Calculated properties

## CsMnI₃ (cesium manganese iodide) in P6₃/mmc
r2SCAN+U results
volume: 41.7 Å3/atom
experiment: volume 40.42 Å³/atom (diffraction)